Simulation summary

- CFe2SiTh [Cmcm, #63]: r²SCAN largest spin moment within a sphere 2.26 μB, best other order less best altermagnet -168 meV per magnetic atom
- S2Y [P21/c, #14]: r²SCAN with spin–orbit coupling r2SCAN gap with the coupling 0.69 eV
- PdAg2Zn6 [P-62m]: r²SCAN unscreened plasma energy of free electrons 7.58 eV, least unscreened plasma energy over polarisations 6.51 eV, lowest plasmon 10.96 eV, plasmonic quality −ε1/ε2 at 633 nm 1.2, sunlight absorbed by an opaque piece 22 %, daylight through a 10 nm film 28 %
- BiO9P3 [C2221, #20], negative charge carriers (e⁻): r²SCAN with spin–orbit coupling Seebeck coefficient at 600 K (doping 1e+18 per cm³) -749 μV/K, Seebeck coefficient at 600 K (doping 1e+19 per cm³) -550 μV/K, Seebeck coefficient at 600 K (doping 1e+20 per cm³) -352 μV/K, Seebeck coefficient at 600 K (doping 1e+21 per cm³) -160 μV/K
- monoclinic As2Se3, Sn-on-As substitution (SnAs), 4e site at (0.37, 0.2, 0.76), most favorable growth conditions for the defect: r²SCAN+rVV10 with HSE06 band edges formation energy with Fermi level at valence band top (charge +1) 0.38 eV, formation energy with Fermi level at valence band top (charge 0) 0.98 eV, formation energy with Fermi level at valence band top (charge -1) 1.76 eV
- C2MoTa [P-6m2, #187], sheared by +4.5% between the [0001] and [11-20] axes: LAK density of states within about 0.2 eV of the Fermi level 0.493 states/eV per atom, mean Fermi velocity 3.759 10⁵ m/s
- ordered CdSe0.5S0.5 [P-4m2, #115]: r²SCAN refractive indices for light polarised (across c) 2.452, refractive indices for light polarised (along c) 2.447; vs measured: CdSe0.5S0.5 (alloy, P63mc): refractive index 2.35 (film, transmission)
- Al2Ge4Y3 [C2/m, #12]: r²SCAN permittivity at 633 nm (ε1) 12, permittivity at 633 nm (ε2) 20
- Ir2Si2Sr [Fddd, #70]: r²SCAN interband ε2 (0.5 eV) 38, interband ε2 (0.75 eV) 28, interband ε2 (1 eV) 23, interband ε2 (1.25 eV) 18, interband ε2 (1.5 eV) 13, interband ε2 (2 eV) 9.4
- LiRh3 [Imm2, #44]: r²SCAN electron phonon coupling lambda 0.41, three lowest branches share of lambda 37 %, superconducting temperature 0.43 K, superconducting temperature anisotropic 0.54 K, superconducting temperature by McMillan's formula 0.48 K, superconducting temperature by Allen and Dynes formula 0.48 K
- Ba2CaCeCu2Gd2O14Ti2 [P4mm, #99]: r²SCAN+U energy above hull 21 meV/atom, density 6.52 g/cm³
- CHfTeZr [R3m, #160]: r²SCAN interband ε2 (0.5 eV) 12, interband ε2 (0.75 eV) 33, interband ε2 (1 eV) 29, interband ε2 (1.25 eV) 24, interband ε2 (1.5 eV) 19, interband ε2 (2 eV) 14